DFT results

compound, space group, measured, functional, result
AlBaSi5O2N7, P1, -, r²SCAN, hole effective mass mh* at 14° to the [01−1] axis 1.3 m_e; hole effective mass mh* at 8° to the [1−1−1] axis 1.6 m_e; hole mass 13° off the a-axis 4.4 m_e
C14H21N3OS, P-1, -, r2SCAN+rVV10, hole effective mass at 19 degrees from the direction perpendicular to the bc plane 5.3 m_e; effective hole mass along a direction 16 degrees from the crystallographic b axis 7.9 m_e
GaSr2KO4, Cmcm, -, r²SCAN, "a-axis hole mass mh,a 2.2 m_e; effective hole mass parallel to b 14 m_e; hole effective mass along [001] 41 m_e"
K6Br2Cl3F, C2/m, -, r2SCAN+rVV10, effective hole mass parallel to b 1.2 m_e; hole eff. mass (12° from c) 13 m_e; hole effective mass at 12 degrees from the direction perpendicular to the bc plane 27 m_e
ordered InAs0.5P0.5, I-42d, -, r2SCAN+rVV10, effective hole mass parallel to the ab plane 0.46 m_e; hole effective mass along [001] 0.45 m_e
SrMoO4 (strontium molybdate(VI)), Cmcm, -, r²SCAN, "a-axis hole mass mh,a 3.4 m_e; effective hole mass parallel to b 4.1 m_e; hole effective mass along [001] 10 m_e"
SnSrSe2, Pmc2_1, -, r2SCAN+rVV10, "effective hole mass parallel to b 0.31 m_e; a-axis hole mass mh,a 0.34 m_e; hole effective mass along [001] 0.40 m_e"
KHgS3C3N3, P2_1/m, -, r²SCAN, effective hole mass parallel to b 1.9 m_e; effective hole mass along a direction tilted 11° from the normal to the a–b plane 2.9 m_e; hole mass 11° off the a-axis 6.2 m_e
La3O4Br, Cmcm, -, r²SCAN, "effective hole mass parallel to b 3.0 m_e; hole effective mass along [001] 4.0 m_e; a-axis hole mass mh,a 12 m_e"
SnCrRbCl6, P312, -, r2SCAN+U+rVV10, effective hole mass parallel to the ab plane 41 m_e; hole effective mass along [001] 46 m_e
C9H6FeO8, P-1, -, r2SCAN+rVV10, hole effective mass mh* at 22° to the [101] axis 7.7 m_e; hole effective mass mh* at 27° to the [1−1−1] axis 16 m_e
NaS2, I-42d, -, r²SCAN, effective hole mass parallel to the ab plane 21 m_e; hole effective mass along [001] 2.2 m_e
ZnSrAsF, P4/nmm, -, r²SCAN, effective hole mass parallel to the ab plane 0.32 m_e
BiCuOSe (bismuth copper selenium oxide), P4/nmm, "hole mass 0.8 m_e (polycrystal, 298 K, density-of-states, undoped, single parabolic band analysis with acoustic phonon scattering, Seebeck and carrier concentration), hole mass 0.6 m_e (powder)", r²SCAN, effective hole mass parallel to the ab plane 0.74 m_e; hole effective mass along [001] 1.9 m_e
Al2NiSe4, R-3m, -, r2SCAN+rVV10, effective hole mass parallel to the ab plane 2.3 m_e; hole effective mass along [001] 12 m_e
ScYSe3, R3c, -, r2SCAN+rVV10, effective hole mass parallel to the ab plane 0.83 m_e; hole effective mass along [001] 0.36 m_e
Ba5Nd8Mn4O21, I4/m, -, r2SCAN+U, effective hole mass parallel to the ab plane 22 m_e; hole effective mass along [001] 13 m_e
SnGaBrCl4, C2/m, -, r2SCAN+rVV10, effective hole mass parallel to b 0.75 m_e; hole eff. mass (7° from c) 1.3 m_e; hole effective mass at 7 degrees from the direction perpendicular to the bc plane 3.6 m_e
MgTeO4, P21/c, -, r²SCAN, hole eff. mass (7° from c) 1.6 m_e; effective hole mass parallel to b 1.7 m_e; hole effective mass at 7 degrees from the direction perpendicular to the bc plane 3.0 m_e
C17H14O5S, P-1, -, r2SCAN+rVV10, hole effective mass mh* at 12° to the [1−10] axis 3.3 m_e; hole effective mass mh* at 17° to the [110] axis 19 m_e
MnLiHP2O7, P-1, -, r2SCAN+U, hole eff. mass (2° from c) 23 m_e
TiP2S6, Fdd2, -, r²SCAN, "hole effective mass along [001] 1.8 m_e; a-axis hole mass mh,a 2.0 m_e; effective hole mass parallel to b 2.4 m_e"
Li2Mo(PO4)2, Cc, -, r2SCAN+U, "a-axis hole mass mh,a 2.5 m_e; effective hole mass parallel to b 3.6 m_e"
CuMnF6, R-3, -, r2SCAN+U, effective hole mass parallel to the ab plane 2.0 m_e; hole effective mass along [001] 2.5 m_e
TmTlLi2Cl6, R-3, -, r2SCAN+rVV10, effective hole mass parallel to the ab plane 2.6 m_e; hole effective mass along [001] 0.74 m_e
MnNaICl2, P2_1/m, -, r2SCAN+U+rVV10, effective hole mass parallel to b 0.46 m_e
CuMg2InS4, I-42m, -, r²SCAN, effective hole mass parallel to the ab plane 1.8 m_e; hole effective mass along [001] 4.2 m_e
VO(PO4) (oxovanadium(V) phosphate), P4/nmm, -, r2SCAN+rVV10, effective hole mass parallel to the ab plane 1.4 m_e; hole effective mass along [001] 5.0 m_e
Zn2Si2AsP3, C2, -, r²SCAN, effective hole mass along a direction tilted 23° from the normal to the a–b plane 0.25 m_e; effective hole mass parallel to b 0.45 m_e; hole mass 23° off the a-axis 0.83 m_e
ScAcO2Se, P4mm, -, r²SCAN, effective hole mass parallel to the ab plane 0.79 m_e; hole effective mass along [001] 4.7 m_e
Cr2O5P, C2/c, -, r2SCAN+U, effective hole mass parallel to b 6.3 m_e; hole mass 2° off the a-axis 15 m_e; effective hole mass along a direction tilted 2° from the normal to the a–b plane 37 m_e
CeKO2, R-3m, -, r2SCAN+U, effective hole mass parallel to the ab plane 21 m_e